Calculated properties

formula	space group	system	theory	remark	result	expt.
triclinic KHg	P-1, #2	-	r2SCAN meta-GGA	-	elastic tensor component C24 2.7 GPa; elastic tensor component C25 0.3 GPa; elastic tensor component C26 -2.6 GPa; elastic tensor component C34 0.7 GPa; elastic tensor component C35 -0.8 GPa; elastic tensor component C36 0.3 GPa	-
tetragonal Y2Au2Bi	P4/mbm, #127	-	r2SCAN+rVV10	-	average Bader charge of Y 1.77 e; average Bader charge of Au -1.49 e; average Bader charge of Bi -0.56 e	-
orthorhombic YRh2Zn3	Cmcm, #63	-	r2SCAN meta-GGA	-	formation energy from the elements -0.5 eV per atom	-
monoclinic C12H14N4O2	P2_1/c, #14	P = 4.5 GPa	rVV10	-	mean atomic volume 7 Å^3/atom	C12H14N4O2 (P21/c) at ambient pressure: volume = 9.33 Å³/atom (288 K, diffraction)
Zn2OF2	Ibam	-	r2SCAN meta-GGA	-	magnitude of the O quadrupole coupling constant 1.66 MHz; position of the highest-frequency peak in the oxygen NQR spectrum 0.478 MHz; main component Vzz of the EFG tensor at F 7.61 ×10²¹ V/m²; electric field gradient asymmetry η at the fluorine nucleus 0.81	-
tetragonal Sc3TiIn4	P4/mmm, #123	-	r2SCAN meta-GGA	-	mean Bader atomic volume of scandium 13.8 Å3; mean Bader atomic volume of titanium 14.4 Å3; mean Bader atomic volume of indium 29.0 Å3	-
monoclinic Rb2MgNp3O12	C2/m, #12	-	r2SCAN+U	-	net spin moment 0.1 Bohr magnetons per atom	-
tetragonal WGeSi	I4mm, #107	-	DFT-LDA	-	mean atomic volume 14 Å^3/atom	-
tetragonal Al2GeTe	I-42d, #122	(211) face	r2SCAN+rVV10	-	γ_surf 0.8 J/m2	-
tetragonal KSbBr2F4	P4_2/m, #84	-	r2SCAN shifted to the HSE06 gap	-	ordinary refractive index at 589 nm 1.59; refractive index n in the crystallographic c direction at λ = 589 nm 1.49	-
monoclinic Au2CdSiSeTe3	Cm, #8	-	BEEF-vdW	-	lowest ω_opt(Γ) (< 0 if imaginary) -28.76 cm⁻¹	-
38.9In2O3·31.9GeO2·29.2SiO2 glass	-	-	r2SCAN with HSE06's shift	a learned potential made the glass	n (λ = 633 nm) 1.885	-